Cs3Fr3H2F4 (space group No. 12) by HISS => theoretical band gap 4.29 eV
Cd2Pb3S5 (space group No. 139) by HSE06 hybrid DFT => theoretical band gap 1.17 eV
melilite-type strontium magnesium disilicate by DD-RSH-CAM with spin-orbit coupling => theoretical band gap 8.72 eV [experiment: optical gap = 7.29 eV (powder, 10 K, host exciton peak in synchrotron VUV excitation spectrum)]
BaNi4As2 (space group R-3m) by r2SCAN meta-GGA => theoretical band gap 0.00 eV
C6H11AuCl2S3 (space group P212121) by DD-RSH-CAM => theoretical band gap 6.29 eV
TaTlS3 (space group No. 62), on the r2SCAN structure by r2SCANh => theoretical band gap 1.19 eV [experiment: band gap = 0.78 eV (chain structure of edge-sharing double octahedra, powder, optical measurement)]
U2PaK2S6 (space group No. 12) by HSE06 hybrid DFT => theoretical band gap 0.84 eV
Si2CGe (space group No. 156), +1.6% biaxial strain in the (0001) plane by GFN1-xTB (tight binding) => theoretical band gap 0.00 eV
BaK4H6 (space group No. 63) by r2SCAN meta-GGA => theoretical band gap 3.23 eV
Hf2N2S (space group No. 194) by r2SCAN meta-GGA => theoretical band gap 1.21 eV
Ag3BeAlSi4O12 (space group Cc) by HSE06 hybrid DFT => theoretical band gap 3.50 eV
half-Heusler NiZrGe (space group No. 216), +3% biaxial strain in the (001) plane by DD-RSH-CAM => theoretical band gap 0.24 eV